Simulation summary

SrPbMo2O8 (I-4) / PET-OMAD-S (machine-learned potential) / mean linear thermal expansion coefficient at 300 K: 13.96 10⁻⁶/K / mean Grüneisen parameter at 300 K: 1.287 / heat capacity at constant pressure at 300 K: 238.6 J/(mol K) / entropy at 298.15 K: 301.0 J/(mol K)
Y2S3 (R-3c) / PBEsol, quasi-harmonic to first order, at constant pressure / heat capacity at constant pressure at 300 K by PBEsol: 116.0 J/(mol K)
La3NpO8 (C2/c), element: Np / harmonic phonons in HSE06 (as a correction to r²SCAN's) / ratio of the lowest phonon gap's upper edge to its lower (1 if there is no gap) by HSE06: 1.05 / zero-point energy by HSE06: 53.9 meV per atom / vibrational entropy at 298 K by HSE06: 298 J/(mol K) / harmonic heat capacity at 298 K by HSE06: 247 J/(mol K) / mean frequency of Np's vibrations by HSE06: 191 cm⁻¹ / mean force constant of Np by HSE06: 926 N/m
BiAlB2O6 (C2) / a learned potential, harmonic, at constant volume, on a structure that the potential relaxed and DFT didn't / harmonic heat capacity at 298 K by a learned potential: 152 J/(mol K)
LiNiAl2 (Fm-3m), element: Li / PBEsol, harmonic, at constant volume / harmonic heat capacity at 298 K by PBEsol: 83.6 J/(mol K)
Cu2AlInTe4 (I-4) / GGA-PBEsol / heat capacity at constant pressure at 300 K: 191.44 J/(mol K) / entropy at 298.15 K: 324.08 J/(mol K)
AgAl3 (Pm-3m) / PET-OMAD-S (machine-learned potential) / lowest optical phonon at the zone centre (negative if imaginary): 114.0 cm⁻¹ / mean linear thermal expansion coefficient at 300 K: 19.13 10⁻⁶/K / mean Grüneisen parameter at 300 K: 2.188 / heat capacity at constant pressure at 300 K: 97.36 J/(mol K) / entropy at 298.15 K: 137.60 J/(mol K)
Sm2AlGe2 (Immm) / PET-OMat, quasi-harmonic to first order, at constant pressure, on a structure that the potential relaxed and DFT didn't / heat capacity at constant pressure at 300 K by a learned potential: 123.0 J/(mol K)
NaLiSe (F-43m) / GGA-PBEsol / mean linear thermal expansion coefficient at 300 K: 28.12 10⁻⁶/K / mean Grüneisen parameter at 300 K: 1.417 / heat capacity at constant pressure at 300 K: 72.24 J/(mol K) / entropy at 298.15 K: 97.89 J/(mol K)
rock-salt MgSe (Fm-3m) / GGA-PBEsol / mean linear thermal expansion coefficient at 300 K: 16.77 10⁻⁶/K / mean Grüneisen parameter at 300 K: 1.707 / heat capacity at constant pressure at 300 K: 48.24 J/(mol K) / entropy at 298.15 K: 66.22 J/(mol K); vs experiment: heat capacity = 47.98 J/(mol K) (rock salt, 298 K), standard entropy = 62.76 J/(mol K) (rock salt, 298 K)
dolomite (CaMgC2O6) / PET-OMAD-S (machine-learned potential) / lowest optical phonon at the zone centre (negative if imaginary): 142.7 cm⁻¹ / mean linear thermal expansion coefficient at 300 K: 8.582 10⁻⁶/K / mean Grüneisen parameter at 300 K: 0.924 / heat capacity at constant pressure at 300 K: 158.1 J/(mol K) / entropy at 298.15 K: 160.6 J/(mol K); vs experiment: linear thermal expansion coefficient = 14 10⁻⁶/K (dolomite, ordered, powder, 298 to 1000 K, high P-T synchrotron X-ray diffraction), Grüneisen parameter = 1.087 (single crystal, 298 K, thermodynamic, with Hill average bulk modulus), heat capacity = 156 J/(mol K) (trigonal, 298 K), standard entropy = 155.2 J/(mol K) (298.15 K, evaluated compilation)
HfScCo4Si4 (Cmmm) / PET-OMAD-S (machine-learned potential) / mean linear thermal expansion coefficient at 300 K: 8.075 10⁻⁶/K / mean Grüneisen parameter at 300 K: 1.589 / heat capacity at constant pressure at 300 K: 214.2 J/(mol K) / entropy at 298.15 K: 227.8 J/(mol K)
inverse perovskite Ti3InC / GGA-PBEsol / lowest optical phonon at the zone centre (negative if imaginary): 169.2 cm⁻¹ / mean linear thermal expansion coefficient at 300 K: 6.782 10⁻⁶/K / mean Grüneisen parameter at 300 K: 1.356 / heat capacity at constant pressure at 300 K: 107.35 J/(mol K) / entropy at 298.15 K: 121.95 J/(mol K)
Li9Y (R-3m), element: Y / PBEsol, harmonic / ratio of the lowest phonon gap's upper edge to its lower (1 if there is no gap) by PBEsol: 1 / zero-point energy by PBEsol: 36.9 meV per atom / vibrational entropy at 298 K by PBEsol: 298 J/(mol K) / mean frequency of Y's vibrations by PBEsol: 94 cm⁻¹ / mean force constant of Y by PBEsol: 66 N/m
TaAl2B6 (R-3m) / GGA-PBEsol / mean linear thermal expansion coefficient at 300 K: 8.054 10⁻⁶/K / mean Grüneisen parameter at 300 K: 1.762 / heat capacity at constant pressure at 300 K: 145.71 J/(mol K) / entropy at 298.15 K: 120.78 J/(mol K)
LaNiO3 (Pm-3m), j: 0.3, double counting: following, kelvin: 600 / PBEsol+DMFT at 600 K with J = 0.3 eV, paramagnetic / paramagnet's gap by DMFT: 0.0 eV / mass enhancement by DMFT: 1.7 / electronic heat capacity coefficient γ by DMFT, per formula unit: 5.1 mJ/(mol K²) / paramagnet's largest lasting local moment along one axis by DMFT: 0.3 μB / largest instantaneous local moment along one axis by DMFT: 1.17 μB; vs experiment: LaNiO3 (R-3c): Sommerfeld coefficient = 11.7 mJ/(mol K²) (on a single crystal); LaNiO3 (phase not stated): band gap = 0 eV (metallic, no gap)
KYCu2O4 (P4/mmm) / r²SCAN, harmonic, at constant volume / harmonic heat capacity at 298 K by r2SCAN: 166.4 J/(mol K)
Ca2NCl (calcium nitride chloride) (R-3m) / PET-OMAD-S (machine-learned potential) / lowest optical phonon at the zone centre (negative if imaginary): 132.8 cm⁻¹ / mean linear thermal expansion coefficient at 300 K: 16.21 10⁻⁶/K / thermal expansion coefficient across the c axis at 300 K: 16.23 10⁻⁶/K / thermal expansion coefficient along the c axis at 300 K: 16.15 10⁻⁶/K / mean Grüneisen parameter at 300 K: 1.498 / heat capacity at constant pressure at 300 K: 90.72 J/(mol K)
TlBSe3 (Cc) / PET-OMAD, harmonic (on a structure that the potential relaxed and DFT didn't) / ratio of the lowest phonon gap's upper edge to its lower (1 if there is no gap) by a learned potential: 1.12 / zero-point energy by a learned potential: 38.7 meV per atom / vibrational entropy at 298 K by a learned potential: 197.5 J/(mol K) / harmonic heat capacity at 298 K by a learned potential: 109.5 J/(mol K)
rocksalt tin antimonide (SnSb) / PET-OMAD-S (machine-learned potential) / mean linear thermal expansion coefficient at 300 K: 18.97 10⁻⁶/K / mean Grüneisen parameter at 300 K: 2.151 / heat capacity at constant pressure at 300 K: 50.84 J/(mol K) / entropy at 298.15 K: 94.34 J/(mol K); vs experiment: SnSb (phase not stated): linear thermal expansion coefficient = 15.8 10⁻⁶/K (298 K)
chalcopyrite GaP0.5As0.5 / GGA-PBEsol / lowest optical phonon at the zone centre (negative if imaginary): 82.58 cm⁻¹ / mean linear thermal expansion coefficient at 300 K: 5.219 10⁻⁶/K / mean Grüneisen parameter at 300 K: 0.681 / heat capacity at constant pressure at 300 K: 45.24 J/(mol K) / entropy at 298.15 K: 59.54 J/(mol K); vs experiment: GaP0.5As0.5 (alloy, F-43m): linear thermal expansion coefficient = 5.91 10⁻⁶/K (lattice constant measurements)
LiNdPb6 (Fm-3m), element: Li / PBEsol, harmonic / ratio of the lowest phonon gap's upper edge to its lower (1 if there is no gap) by PBEsol: 1.06 / zero-point energy by PBEsol: 13.2 meV per atom / vibrational entropy at 298 K by PBEsol: 436.8 J/(mol K) / mean frequency of Li's vibrations by PBEsol: 132 cm⁻¹ / mean force constant of Li by PBEsol: 7 N/m / root-mean-square displacement of Li along one axis at 0 K by PBEsol: 0.1404 Å
L12 Pt3Sn (Pm-3m) / GGA-PBEsol / lowest optical phonon at the zone centre (negative if imaginary): 90.84 cm⁻¹ / mean linear thermal expansion coefficient at 300 K: 11.62 10⁻⁶/K / mean Grüneisen parameter at 300 K: 3.183 / heat capacity at constant pressure at 300 K: 101.28 J/(mol K) / entropy at 298.15 K: 174.12 J/(mol K)
pyrite-type OsS2 (Pa-3) / GGA-PBEsol / lowest optical phonon at the zone centre (negative if imaginary): 142.2 cm⁻¹ / mean linear thermal expansion coefficient at 300 K: 5.388 10⁻⁶/K / mean Grüneisen parameter at 300 K: 1.532 / heat capacity at constant pressure at 300 K: 62.55 J/(mol K) / entropy at 298.15 K: 60.30 J/(mol K); vs experiment: heat capacity = 62.18 J/(mol K) (cubic, 298 K), standard entropy = 13 cal/(mol K) (298 K)
CaSn (Cmcm) / GGA-PBEsol / lowest optical phonon at the zone centre (negative if imaginary): 53.11 cm⁻¹ / mean linear thermal expansion coefficient at 300 K: 15.67 10⁻⁶/K / mean Grüneisen parameter at 300 K: 1.416 / heat capacity at constant pressure at 300 K: 49.92 J/(mol K) / entropy at 298.15 K: 81.58 J/(mol K); vs experiment: standard entropy = 70.7 J/(mol K) (298 K)
Ta (Im-3m), at 16 GPa / GGA-PBEsol / mean linear thermal expansion coefficient at 300 K: 5.113 10⁻⁶/K / mean Grüneisen parameter at 300 K: 1.622 / heat capacity at constant pressure at 300 K: 25.09 J/(mol K) / entropy at 298.15 K: 38.27 J/(mol K); vs experiment: Ta (Im-3m) at ambient pressure: linear thermal expansion coefficient = 6.5 10⁻⁶/K (at STP), Grüneisen parameter = 1.75 (from cV/beta extrapolated to 0 K); Ta (bcc, Im-3m) at ambient pressure: heat capacity = 25.36 J/(mol K) (298 K), standard entropy = 9.9 cal/(mol K)
alpha-IrSn4 / PBEsol, quasi-harmonic to first order, at constant pressure, with the electrons' part, if any / heat capacity at constant pressure at 300 K by PBEsol: 124.0 J/(mol K)
SrHgO2 (R-3m) / r²SCAN, quasi-harmonic to first order, at constant pressure, with the electrons' part, if any / heat capacity at constant pressure at 300 K by r2SCAN: 86.0 J/(mol K)
BaS3 (barium trisulfide) (P-421m) / GGA-PBEsol / lowest optical phonon at the zone centre (negative if imaginary): 78.63 cm⁻¹ / mean linear thermal expansion coefficient at 300 K: 20.20 10⁻⁶/K / mean Grüneisen parameter at 300 K: 1.547 / heat capacity at constant pressure at 300 K: 93.76 J/(mol K) / entropy at 298.15 K: 133.68 J/(mol K)
Heusler YAu2In (Fm-3m) / GGA-PBEsol / lowest optical phonon at the zone centre (negative if imaginary): 69.39 cm⁻¹ / mean linear thermal expansion coefficient at 300 K: 15.29 10⁻⁶/K / mean Grüneisen parameter at 300 K: 2.426 / heat capacity at constant pressure at 300 K: 102.16 J/(mol K) / entropy at 298.15 K: 196.92 J/(mol K)
full-Heusler ZrNi2In / GGA-PBEsol / lowest optical phonon at the zone centre (negative if imaginary): 106.5 cm⁻¹ / mean linear thermal expansion coefficient at 300 K: 11.84 10⁻⁶/K / mean Grüneisen parameter at 300 K: 2.080 / heat capacity at constant pressure at 300 K: 99.80 J/(mol K) / entropy at 298.15 K: 146.76 J/(mol K)
ordered Zr0.5Ti0.5N (R-3m) / GGA-PBEsol / lowest optical phonon at the zone centre (negative if imaginary): 178.6 cm⁻¹ / mean linear thermal expansion coefficient at 300 K: 6.800 10⁻⁶/K / thermal expansion coefficient across the c axis at 300 K: 6.909 10⁻⁶/K / thermal expansion coefficient along the c axis at 300 K: 6.584 10⁻⁶/K / mean Grüneisen parameter at 300 K: 1.844 / heat capacity at constant pressure at 300 K: 39.20 J/(mol K)